Computed values

Task: estimate the r2SCAN+rVV10 result for the Pnma YScO3(001)/I-42d ZnGeAs2(110) interface.
Answer: work of separation 1.40 J/m^2, minimum distance across the interface d_min 1.87 Å and potential step due to the interface dipole -1.03 eV

Q: What does r2SCAN meta-GGA give for freboldite (CoSe)?
A: The ΔEf is -0.2 eV/atom.
In experiments on it, the formation enthalpy is -14.6 kcal/mol (298 K).

Task: estimate the HSE06+BSE result for GaAl2N3 (I4/mmm, #139) (biaxially strained by +1.6% in the (001) plane).
Answer: binding energy E_bind of the lowest momentum-direct exciton 0.283 eV, spectral position of the lowest-energy bright exciton 4.288 eV and real part of the complex refractive index at 589 nm with excitonic effects 2.400
Experiment gives GaAl2N3 (alloy, P63mc) a refractive index of 2.176 (film, in the basal plane, prism coupling at 632.8 nm).

Q: What does HSE06 with spin–orbit coupling give for holes in the valence band of NH4CsF2 (Pnma, #62) (remark: The holes are so heavy that they may hop rather than move in bands, which the calculation assumes)?
A: The peak thermoelectric power factor per relaxation time at 300 K is 6.3 ×10¹⁰ W/(m K² s).

Task: estimate the r2SCAN meta-GGA result for Ni2Pt6Sn (C2/m, #12).
Answer: ΔEf -0.2 eV/atom

Task: estimate the HSE06 hybrid DFT result for Na3Mn2Br8 (C2/m, #12).
Answer: magnitude of the largest Mn magnetic moment within atomic spheres 4.31 μ_B

Task: estimate the r2SCAN+U+rVV10 and HSE06 result for V6O5F19 (Cm, #8).
Answer: stiffness matrix element C44 28.4 GPa, stiffness matrix element C55 35.0 GPa, stiffness matrix element C66 27.4 GPa, stiffness matrix element C15 15.5 GPa, stiffness matrix element C25 -0.2 GPa and stiffness matrix element C35 18.0 GPa

Q: What does r2SCAN meta-GGA give for Zr6CoZn5 (Immm)?
A: The largest magnetic moment from the spin density integrated over an atomic sphere is 1.79 μ_B.

Task: estimate the r2SCAN+rVV10 result for the (010) surface plane of AgCrP2S6 (P2/c, #13) (outermost layer Ag, subsurface 2 S).
Answer: vertical relaxation of surface silver (negative towards the centre of the slab) -0.51 Å

Q: What does PET-MAD-S 1.6+D3(BJ) (machine-learned potential) give for SiH3I (Pmn21, #31) (lattice parameters set to SiH3Br values)?
A: The softest optical mode frequency at q = 0 (negative if unstable) is 30.05 cm-1.

Task: estimate the HSEsol result for C8H7SbO2 (P21, #4).
Answer: calculated energy gap 3.1 eV

Task: estimate the r2SCAN with HSE06 band edges result for a V_In center in In2TiO5 (Pnma, #62) (crystallographic site 4c, frac. coords. [0.1, 0.25, 0.08]) (remark: further charges may be stable).
Answer: 0–0 transition energy for electron capture starting from charge state +1 1.98 eV, lattice relaxation energy for electron capture by the +1 charge state 1.65 eV, ⟨ħω⟩ (e⁻ capture, initial q = +1) 55 meV and classical electron capture barrier for charge state +1 0.02 eV